First-principles data

Compound	Symmetry	Case	Method	Remark	Result	experiment
Cs3Ce2PaSe6	C2/m, No. 12	-	r²SCAN+rVV10	-	E above hull 9 meV atom⁻¹; E_coh 4.70 eV/atom; ρ_calc 5.58 g/cm³; SOC-corrected formation energy -1.856 eV/atom	-
Ba3SrZn2P2Sb2	Pm	-	LDA	-	directionally averaged hole effective mass (harmonic mean) 0.173 m₀	-
CdAl2S4	Pnma	-	HSE06+D3	-	calculated lowest direct bandgap 3.71 eV; ρ_calc 3.25 g/cm³; energy relative to competing phases 68 meV atom⁻¹	CdAl2S4 (tetragonal, I-4): band gap 4.2 eV (approximate), density 3.04 g/cm³ (experimental)
Mn2Pd3O8	C2/m, No. 12	at 600 K	r²SCAN+U	-	median vg (heat carriers, highest-κ direction) 2.7 km/s; median lifetime of heat-carrying phonons along the direction of highest thermal conductivity 9.6 ps	-
CrCoRuGe	F-43m, No. 216	-	r2SCAN	-	closest Co–Ge contact distance 2.53 Å; closest Cr–Co contact distance 2.53 Å; closest Cr–Ru contact distance 2.53 Å	-
LiCdCoF6	C2/c, No. 15	-	r²SCAN+U	-	average partial charge on lithium by Bader partitioning 0.92 e; average partial charge on cadmium by Bader partitioning 1.56 e; average partial charge on cobalt by Bader partitioning 2.00 e; average partial charge on fluorine by Bader partitioning -0.75 e	-
arsenopyrite-type iridium pernitride	-	-0.75% uniaxial strain along [100]	B3LYP+SOC	-	softest optical mode frequency at q = 0 (negative if unstable) 175.9 cm^-1	-
half-Heusler ScNiBi	F-43m, No. 216	-	r2SCAN	-	first moment of the normalized scandium partial phonon density of states 205 cm^-1; first moment of the normalized nickel partial phonon density of states 174 cm^-1; first moment of the normalized bismuth partial phonon density of states 104 cm^-1	-
Bi2VSe4	C2/m, No. 12	-	r²SCAN+rVV10	-	magnetic ordering (Curie) temperature 26 K; mean-field ordering temperature 55 K; paramagnetic Curie–Weiss temperature 52 K; bandwidth of the spin-wave dispersion 19 meV; spin wave stiffness D 29 meV Å²; exchange stiffness parameter 0.19 pJ/m	-
La3NiSi3	Imm2	-	r2SCAN	the magnetic order is undecided	largest atom-resolved magnetic moment 0.09 μ_B; Js 0.04 T; spin polarization ratio at the Fermi energy (absolute value) 21 %	-
Ba3Bi(BO3)3	R-3, No. 148	-	r2SCAN	-	EFG Vzz (Ba) 7.55 ×10²¹ V/m²; η of the EFG at Ba 0.48; magnitude of the Ba quadrupole coupling constant 43.1 MHz; highest-frequency Ba NQR line 22.4 MHz; EFG Vzz (B) 3.05 ×10²¹ V/m²; η of the EFG at B 0.19	-
bismuth selenobromide	Pnma, No. 62	-	r²SCAN+rVV10	-	percent change in lattice parameter a per 1% change in volume 0.13; Δb/b (%) per 1% ΔV/V 0.13; axial strain εc (%) at a volume strain of 1% 0.74	-
Cs2Na2HfSe4	C222, No. 21	-	r²SCAN+rVV10	-	directionally averaged hole effective mass (harmonic mean) 1.400 m₀	-
MnFe3Co3	R3m, No. 160	(11-20) surface, 4.9 Å film	r2SCAN	-	net magnetic moment μ 2.65 μB/atom	-
LiLaCe2N4	Cmcm	-	r2SCAN	-	second-order elastic constant C44 69.4 GPa; second-order elastic constant C55 69.1 GPa; second-order elastic constant C66 30.6 GPa	-
Zr5Pt2In4	Pbam	-	r2SCAN	-	calculated Eg 0.00 eV	-
BaSb2O4	C2/m	-	r²SCAN+rVV10	-	hole effective mass along the b axis 0.60 m₀; hole band mass in a direction inclined at 8° to [100] 4.8 m₀; hole effective mass at 8° from the normal to the ab plane 21 m₀	-
UP2O6F2	P-3m1, No. 164	-	r²SCAN+rVV10	-	closest P–O contact distance 1.51 Å; closest P–F contact distance 1.56 Å; closest U–O contact distance 2.24 Å	-
VWO4	Pmn21	-	TM	-	net magnetic moment μ 0.25 μB/atom	-
HfNiZn11	C2/m, No. 12	-	r2SCAN	-	resistivity–mean free path product along the worst axis 18.3 ×10⁻¹⁶ Ω m²	-
La2AuAlTe5	Cmc21	-	r²SCAN+rVV10	-	calculated minimum direct band gap with spin-orbit coupling 0.52 eV	-
Bi3RuTi2O9	P-3m1	-	PBEsol	-	atomic volume 12.2 Å3/atom	-
NiAs-type palladium monotelluride	-	-	HSE06	-	density of states within about 0.2 eV of the Fermi energy 0.358 states/eV per atom; mean carrier speed at the Fermi energy 7.253 10⁵ m/s	-
ordered Sc2Te2.5Se0.5	C2, No. 5	-	AM05	doubtful: it includes the strain energy of another functional's geometry	E_form -1.27 eV/atom	-
Fe4CoSiB2	I4/mcm, No. 140	-	r2SCAN	-	L* (CIELAB colour) 77; CIELAB a* (+ red, − green) -1; CIE 1976 b* coordinate 1	-
Ra2ScO3F	I4mm	at 300 K	r2SCAN	-	grain-interior phonon thermal conductivity parallel to a at 100 nm grain size 3.5 W m⁻¹ K⁻¹; phonon thermal conductivity in the b direction inside one 100 nm grain 3.5 W m⁻¹ K⁻¹; κL along c in a single 100 nm grain 1.4 W m⁻¹ K⁻¹	-
ordered Zr0.5Ti0.5Te2	P2/m, No. 10	-	r²SCAN+D3(BJ)	-	a 6.613 Å; b-axis length 3.886 Å; lattice constant c 6.736 Å	c = 6.55 Å (X-ray diffraction, on the paper's own axes)
AlB2-type VB2	P6/mmm	at 300 K	r2SCAN	metallic, and in good metals electrons carry most of the heat; the lattice part leaves out scattering by electrons, so may be too high	Wiedemann–Franz estimate of κe at T = 300 K 91 W m⁻¹ K⁻¹; phonon thermal conductivity (κph) 100 W m⁻¹ K⁻¹; κL (isotopically pure) 110 W m⁻¹ K⁻¹; lattice thermal conductivity at a crystallite size of 100 nm 33 W m⁻¹ K⁻¹; lattice thermal diffusivity 32 mm²/s; ρc_v 3.19 MJ/(m³ K); heat-capacity-weighted relative anharmonic linewidth (% of phonon frequency) 0.39	thermal conductivity 42.3 W/(m K) (AlB2 type)
ZnIn2SnCl6	P1, No. 1	-	r²SCAN+rVV10	-	E above hull 58 meV atom⁻¹; E_coh 2.99 eV/atom; ρ_calc 3.68 g/cm³; SOC-corrected formation energy -1.154 eV/atom	-
Na5AgAs2	P63/mmc, No. 194	-	r²SCAN+rVV10	elastically unstable	second-order elastic constant C11 53.2 GPa; second-order elastic constant C12 19.7 GPa; second-order elastic constant C13 7.2 GPa; second-order elastic constant C33 76.4 GPa; second-order elastic constant C44 -5.5 GPa	-
Sc3PtGa5	P-62m, No. 189	-	r2SCAN	-	atomic volume 17.4 Å3/atom	-
InHCl4	C2/c	-	r²SCAN+rVV10	-	me* (5° from [101]) 0.61 m₀; me* (2° from [10−1]) 0.95 m₀; b-axis electron effective mass 1.1 m₀	-